Calculated properties

Compound  Symmetry  Case  Method  Result  experimental value
Ca2Ge3O8  C2/m, #12  -  r2SCAN, quasi-harmonic to first order, at constant pressure, with the electrons' part, if any  r2SCAN-calculated heat capacity Cp at 300 K 240 J/(mol K)  -
HfNbIr6  P4/mmm, #123  -  r2SCAN  E_hull 0.0 meV atom⁻¹; atomisation energy per atom 7.72 eV per atom; N(EF) 0.45 per eV per atom; bare electronic specific heat coefficient γ 8.48 mJ/(mol K²); density ρ 19.64 g/cm^3; ΔEf with SOC -0.772 eV per atom  -
Ba2CuAsP  Cmc21, #36  -  r2SCAN+rVV10  E_hull 112 meV atom⁻¹; atomisation energy per atom 3.99 eV per atom; N(EF) 0.52 per eV per atom; bare electronic specific heat coefficient γ 6.15 mJ/(mol K²); density ρ 5.06 g/cm^3  -
Ba2Pd4GaAs3  P-4m2, #115  -  r2SCAN  E_hull 74 meV atom⁻¹; atomisation energy per atom 4.01 eV per atom; N(EF) 0.61 per eV per atom; bare electronic specific heat coefficient γ 14.5 mJ/(mol K²); density ρ 7.84 g/cm^3  -
HgTl2O  R3m, #160  element: Hg  a learned potential, harmonic, at constant volume, without any electrons' part, on a structure that the potential relaxed and DFT didn't  MLIP harmonic CV(298 K) 97.2 J/(mol K)  -
RhNiCuZn(110) surface  F-43m, #216  film thickness 4.1 Å  PBEsol+DMFT  Sommerfeld constant 45.20 mJ/(mol K²)  -
orthorhombic strontium molybdate(IV) (SrMoO3)  -  -  PBEsol+DMFT  Sommerfeld constant 6.330 mJ/(mol K²)  Sommerfeld coefficient = 7.9 mJ/(mol K²) (roughly, from the heat capacity, on single crystals)
ThPtSn  F-43m  -  r2SCAN  lattice vibrational entropy at 50 K 21.0 J/(mol K); lattice vibrational entropy at 100 K 56.4 J/(mol K); lattice vibrational entropy at 200 K 102.9 J/(mol K); lattice vibrational entropy at 298 K 131.7 J/(mol K); lattice vibrational entropy at 600 K 183.6 J/(mol K); lattice vibrational entropy at 1000 K 221.7 J/(mol K)  -
orthorhombic magnesium germanium nitride (MgGeN2)  -  -  r2SCAN+rVV10, quasi-harmonic to first order, at constant pressure, with the electrons' part, if any  r2SCAN-calculated heat capacity Cp at 300 K 68.4 J/(mol K)  -
V6CrOs5  Immm, #71  -  PBEsol+DMFT  Sommerfeld constant 37.49 mJ/(mol K²)  -
MgAg2SiS4  I-4, #82  -  PBEsol  frequency of the lowest Γ-point optical mode (negative values denote imaginary frequencies) 31.00 cm-1; linear CTE α_avg (300 K) 4.165 ppm/°C; Gruneisen gamma at 300 K 0.485; Cp (300 K) 176.32 J/(mol K); absolute entropy at 298.15 K 254.40 J/(mol K)  -
Hf4PtPd  P4/mmm, #123  under biaxial strain of +1.5% in the (001) plane  PBEsol+DMFT  Sommerfeld constant 7.902 mJ/(mol K²)  -